{"formula": "cubic F6InLuNe2", "sg": "Fm-3m, #225", "xc": "DFT (r2SCAN)", "calculated smallest direct band-gap energy Eg,dir [eV]": 6.02}
{"formula": "trigonal CeF6Hg3Se2", "sg": "P-3m1, #164", "xc": "hybrid DFT (HSE06)", "calculated smallest direct band-gap energy Eg,dir [eV]": 3.80}
{"formula": "orthorhombic PbS4Sc2", "sg": "Pnma, #62", "xc": "r2SCAN+rVV10", "calculated smallest direct band-gap energy Eg,dir [eV]": 2.01}
{"formula": "tetragonal F2GeS", "sg": "I-4m2, #119", "xc": "hybrid DFT (HSE06)", "calculated smallest direct band-gap energy Eg,dir [eV]": 1.85}
{"formula": "Sr(OH)Cl", "sg": "P63mc", "xc": "hybrid DFT (HSE06)", "calculated smallest direct band-gap energy Eg,dir [eV]": 6.59}
{"formula": "trigonal CrNaTe2", "sg": "P-3m1, #164", "xc": "hybrid DFT (HSE06)", "calculated smallest direct band-gap energy Eg,dir [eV]": 1.46}
{"formula": "tetragonal Na2Se4SiZn", "sg": "I-42m, #121", "xc": "hybrid DFT (HSE06)", "calculated smallest direct band-gap energy Eg,dir [eV]": 3.02}
{"formula": "hexagonal Ba2Cl6Ra", "sg": "P-6, #174", "xc": "r2SCAN0", "calculated smallest direct band-gap energy Eg,dir [eV]": 6.92, "crystallographic density Dx [g/cc]": 4.40, "formation energy with respect to competing phases [meV per atom]": 9}
{"formula": "K2TiS2F2", "sg": "C2/m", "xc": "hybrid DFT (HSE06)", "calculated smallest direct band-gap energy Eg,dir [eV]": 1.73}
{"formula": "Na4HgP2", "sg": "R-3m", "xc": "hybrid DFT (HSE06)", "calculated smallest direct band-gap energy Eg,dir [eV]": 1.82, "calculated fundamental gap including spin–orbit effects [eV]": 1.54}
{"formula": "Tl3TaO4", "sg": "Pmn21", "xc": "hybrid DFT (HSE06)", "calculated smallest direct band-gap energy Eg,dir [eV]": 3.63, "crystallographic density Dx [g/cc]": 7.14, "formation energy with respect to competing phases [meV per atom]": 33}
{"formula": "orthorhombic C2PdRb2", "sg": "Pnnm, #58", "xc": "hybrid DFT (HSE06)", "calculated smallest direct band-gap energy Eg,dir [eV]": 2.51, "observed": "C2PdRb2 (P-3m1): smallest direct gap 2.77 eV (powder, diffuse reflectance)"}